[r2SCAN+U] ZnCo₃Fe₈O₁₆ (zinc cobalt iron oxide) [P4̄m2, no. 115]: ΔE_hull = 8 meV/atom, mass density = 5.20 g/cm^3
[r2SCAN meta-GGA] rhombohedral ScCuO₂ (remark: doubtful: two programs disagree under PBEsol): mean linear expansion coefficient α at 300 K = 3.408 10⁻⁶/K
[r2SCAN meta-GGA] Zr-Pd-Ga compound Zr₄Pd₇Ga₆ [Im3̄m, no. 229]: electric field gradient Vzz at Zr = 13.9 ×10²¹ V/m², (Vxx − Vyy)/Vzz at the Zr site = 0.00, unsigned quadrupole coupling constant (QCC) of Zr = 59.3 MHz, highest zero-field quadrupole resonance frequency of the Zr nuclei = 17.8 MHz, electric field gradient Vzz at Ga = 2.21 ×10²¹ V/m², (Vxx − Vyy)/Vzz at the Ga site = 0.00
[r2SCAN meta-GGA] Ba₃In₂(PO₄)₄ [P2₁/c, no. 14]: mh* along b = 6.7 m₀, hole effective mass at 4° from [101̄] = 12 m₀, hole effective mass along [101] = 17 m₀
[r2SCAN meta-GGA] Sr2YCu2AlO7 [Ima2]: √⟨u_a²⟩ of O at 298 K = 0.095 Å, root-mean-square displacement of oxygen atoms along b at 298 K = 0.089 Å, root mean square atomic displacement (O, ∥ c, 298 K) = 0.087 Å
[r2SCAN + spin-orbit coupling] MgSn(SO₄)₂ [C2/m, no. 12], positive charge carriers (holes): peak τ-scaled power factor σS²/τ at 300 K = 12 ×10¹⁰ W/(m K² s), peak τ-scaled power factor σS²/τ at 600 K = 22 ×10¹⁰ W/(m K² s), peak τ-scaled power factor σS²/τ at 900 K = 26 ×10¹⁰ W/(m K² s)
[DFT (PBEsol)] Fe7Cr6 [R-3m], -1% biaxial strain in the (0001) plane: cell volume per atom = 10.6 A^3/atom
[r2SCAN+rVV10 with HSE06 band edges] C₃₂H₂₂F₁₀N₂O₆ [P1̄, no. 2], Va_F center, crystallographic site 2i, (x, y, z) = (0.4, 0.01, 0.69): (+/0) CTL above the VBM = 0.85 eV, (+/0) CTL below the CBM = 2.68 eV, (0/-) CTL above the VBM = 2.01 eV, (0/-) CTL below the CBM = 1.53 eV
[HSE06 hybrid DFT] Ca2HfTiO6 [P21/c]: computed E_gap = 4.64 eV
[DFT (PBEsol)] Ag-Cu-Mg compound Ag₂CuMg [Pmm2, no. 25]: VRH Poisson's ratio = 0.381, vL (polycrystal) = 4.030 km/s, polycrystalline transverse sound velocity = 1.770 km/s, Debye temperature from elastic constants = 237.3 K
[r2SCAN meta-GGA] TbVO₂(SeO₃)₂ [P2₁/m, no. 11]: cell volume per atom = 13.1 A^3/atom; vs expt.: volume 13.14 Å³/atom (293 K, diffraction)
[r2SCAN+rVV10] C₁₅H₁₂Br₂O [Cc, no. 9]: effective mass of electrons = 3.90 m₀
[strained cells' levels (r2SCAN, without spin-orbit coupling)] LuCu₂InTe₄ (lutetium copper indium telluride) [I4̄, no. 82], temperature: 600, bands: hse06, carriers: holes, doping: 19: valence-band deformation potential = 0.9 eV
[r2SCAN meta-GGA] YFe2Si2 [I4/mmm] (remark: metallic, and in good metals electrons carry most of the heat): ratio of bulk modulus to shear modulus = 1.79, longitudinal acoustic velocity = 6.45 km/s, vt = 3.65 km/s, average sound speed v_avg = 4.06 km/s, Debye temperature = 484 K, κph,min = 1.2 W/(m K)
[HSE06 hybrid DFT] A-type La₂O₃, (Si_La + Va_O) complex: complex binding energy for Si_La⁺ + Va_O²⁺ ⇌ (Si_La–Va_O)³⁺ (positive means attraction) = 0.31 eV, complex binding energy for Si_La⁺ + Va_O⁺ ⇌ (Si_La–Va_O)²⁺ (positive means attraction) = 0.21 eV, complex binding energy for Si_La⁺ + Va_O⁰ ⇌ (Si_La–Va_O)⁺ (positive means attraction) = 0.35 eV, complex binding energy for Si_La⁻ + Va_O⁰ ⇌ (Si_La–Va_O)⁻ (positive means attraction) = 0.38 eV
[r2SCAN meta-GGA] TbCuB₅O₁₀ [Ibam, no. 72], absolute temperature 600 K: κL = 3.2 W/(m K), κ_lat without phonon-isotope scattering = 3.2 W/(m K), polycrystalline lattice thermal conductivity (100 nm grain size) = 3.0 W/(m K), phonon thermal diffusivity Dph = 0.94 mm²/s, heat capacity at constant volume (Cv) = 3.39 MJ/(m³ K), heat-capacity-weighted phonon–phonon linewidth in per cent of frequency = 3.8